Calculated properties

crystal & symmetry & functional & remark & result & expt. \\
\hline
Li2CdTiO4 & I-4 & GGA-PBEsol & - & elastic tensor component C33 110.3 GPa; elastic tensor component C44 41.19 GPa; largest normal-mode wavenumber at the simulation cell's Brillouin-zone center 718.1 1/cm; VRH Poisson's ratio 0.327; longitudinal sound velocity v_l (polycrystalline) 5.272 km/s; shear sound speed (polycrystalline) 2.672 km/s & - \\
BaYPd2Ga2 & P-3m1 & GGA-PBEsol & - & elastic tensor component C33 68.45 GPa; elastic tensor component C44 12.54 GPa; direction-averaged Drude plasma frequency 4.244 eV; ħω_p,ab 4.788 eV; unscreened plasma frequency along c 2.860 eV; ρ_0λ averaged over transport directions 14.28 10⁻¹⁶ Ω m² & - \\
Mg2LaPd2 & I4/mmm & GGA-PBEsol & - & elastic tensor component C33 118.7 GPa; elastic tensor component C44 15.09 GPa; direction-averaged Drude plasma frequency 4.736 eV; ħω_p,ab 4.673 eV; unscreened plasma frequency along c 4.857 eV; ρ_0λ averaged over transport directions 14.00 10⁻¹⁶ Ω m² & - \\
Be3Mn4Si3O12S & P-43n & optB86b-vdW & - & elastic tensor component C33 158 GPa; elastic tensor component C44 50.6 GPa; elastic tensor component C66 50.6 GPa & - \\
rock-salt EuO & - & revPBE+D3 & - & elastic tensor component C33 217 GPa; elastic tensor component C44 54.5 GPa; elastic tensor component C66 54.5 GPa & C44 54.2 GPa (single crystal, 78 K, ultrasonic velocities) \\
Ca2NF & R-3m & r2SCAN meta-GGA & - & elastic tensor component C33 114.7 GPa; elastic tensor component C44 38.99 GPa; VRH Poisson's ratio 0.233; longitudinal sound velocity v_l (polycrystalline) 6.765 km/s; shear sound speed (polycrystalline) 3.991 km/s; Θ_D (elastic) 529.4 K & - \\
KSrSb & P4/nmm & rVV10 & - & elastic tensor component C33 29.47 GPa; elastic tensor component C44 4.41 GPa; VRH Poisson's ratio 0.314; longitudinal sound velocity v_l (polycrystalline) 2.848 km/s; shear sound speed (polycrystalline) 1.483 km/s; Θ_D (elastic) 140.5 K & - \\
bixbyite In2O3 & Ia-3 & LAK & - & elastic tensor component C33 250 GPa; elastic tensor component C44 62.5 GPa; elastic tensor component C66 62.5 GPa & - \\
TiSi4C5 & I-4 & GFN1-xTB (tight binding) & - & elastic tensor component C33 267.8 GPa; elastic tensor component C44 124.1 GPa; VRH Poisson's ratio 0.278; longitudinal sound velocity v_l (polycrystalline) 9.819 km/s; shear sound speed (polycrystalline) 5.449 km/s; Θ_D (elastic) 804.3 K & - \\
Ti2GaN & P63/mmc & rev-vdW-DF2 & - & elastic tensor component C33 285 GPa; elastic tensor component C44 124 GPa; elastic tensor component C66 112 GPa & - \\
Fe4O5 & Cmcm & r2SCAN meta-GGA & - & elastic tensor component C33 286 GPa; elastic tensor component C44 74.1 GPa; elastic tensor component C66 85.5 GPa & - \\
SrZn4Ge3 & P4/mmm & HSE06 hybrid DFT & - & elastic tensor component C33 99.86 GPa; elastic tensor component C44 44.33 GPa; VRH Poisson's ratio 0.273; longitudinal sound velocity v_l (polycrystalline) 4.249 km/s; shear sound speed (polycrystalline) 2.375 km/s; Θ_D (elastic) 291.6 K & - \\
ordered Ti3In0.5Ga0.5 & P-6m2 & GGA-PBEsol & - & elastic tensor component C33 238.9 GPa; elastic tensor component C44 46.75 GPa; VRH Poisson's ratio 0.318; longitudinal sound velocity v_l (polycrystalline) 5.683 km/s; shear sound speed (polycrystalline) 2.936 km/s; Θ_D (elastic) 383.5 K & - \\
AuPd5As & P4/mmm & GGA-PBEsol & - & elastic tensor component C33 246.7 GPa; elastic tensor component C44 63.68 GPa; VRH Poisson's ratio 0.362; longitudinal sound velocity v_l (polycrystalline) 4.566 km/s; shear sound speed (polycrystalline) 2.121 km/s; Θ_D (elastic) 284.9 K & - \\
211 MAX phase Nb2AlC & - & HSE06 hybrid DFT & - & elastic tensor component C33 313 GPa; elastic tensor component C44 152 GPa; elastic tensor component C66 116 GPa & - \\
CsCl-type NH4Cl & P-43m & HSEsol & - & elastic tensor component C33 48.9 GPa; elastic tensor component C44 14.0 GPa; elastic tensor component C66 14.0 GPa & - \\
AlSb & F-43m & revPBE+D3 & - & elastic tensor component C33 83.2 GPa; elastic tensor component C44 38.7 GPa; elastic tensor component C66 38.7 GPa & C44 40.76 GPa \\
TiAg5 & P-62m & GGA-PBEsol & - & elastic tensor component C33 210.0 GPa; elastic tensor component C44 31.54 GPa; direction-averaged Drude plasma frequency 4.091 eV; ħω_p,ab 4.236 eV; unscreened plasma frequency along c 3.783 eV; ρ_0λ averaged over transport directions 11.07 10⁻¹⁶ Ω m² & - \\
ordered Rb0.5K2.5P & P3m1 & GGA-PBEsol & - & elastic tensor component C33 33.13 GPa; elastic tensor component C44 5.43 GPa; VRH Poisson's ratio 0.307; longitudinal sound velocity v_l (polycrystalline) 3.428 km/s; shear sound speed (polycrystalline) 1.810 km/s; Θ_D (elastic) 184.2 K & - \\
rock-salt MgS & Fm-3m & GGA-PBEsol & - & elastic tensor component C33 153 GPa; elastic tensor component C44 54.2 GPa; elastic tensor component C66 54.2 GPa & - \\
CdI2-type CoBr2 & - & r²SCAN+rVV10 & - & elastic tensor component C33 28.2 GPa; elastic tensor component C44 7.0 GPa; elastic tensor component C66 23.1 GPa & - \\
Cd3BeSeTe3 & R3m & GGA-PBEsol & - & elastic tensor component C33 89.50 GPa; elastic tensor component C44 13.93 GPa; VRH Poisson's ratio 0.341; longitudinal sound velocity v_l (polycrystalline) 3.461 km/s; shear sound speed (polycrystalline) 1.699 km/s; Θ_D (elastic) 183.9 K & - \\
CaBe2P2 & P-3m1 & GGA-PBEsol & - & elastic tensor component C33 175.9 GPa; elastic tensor component C44 50.96 GPa; VRH Poisson's ratio 0.209; longitudinal sound velocity v_l (polycrystalline) 8.110 km/s; shear sound speed (polycrystalline) 4.917 km/s; Θ_D (elastic) 647.4 K & - \\
PbBi2S4 & Pnma & GGA-PBE & it relaxed far from the starting structure & elastic tensor component C33 75.1 GPa; elastic tensor component C44 27.0 GPa; elastic tensor component C66 6.0 GPa & - \\
geikielite (MgTiO3) & R-3 & MS2 & - & elastic tensor component C33 282 GPa; elastic tensor component C44 85.2 GPa; elastic tensor component C66 99.8 GPa & - \\
Mg2YAs2 & P-3m1 & r2SCAN meta-GGA & - & elastic tensor component C33 117.3 GPa; elastic tensor component C44 55.81 GPa; VRH Poisson's ratio 0.248; longitudinal sound velocity v_l (polycrystalline) 5.446 km/s; shear sound speed (polycrystalline) 3.151 km/s; Θ_D (elastic) 370.5 K & - \\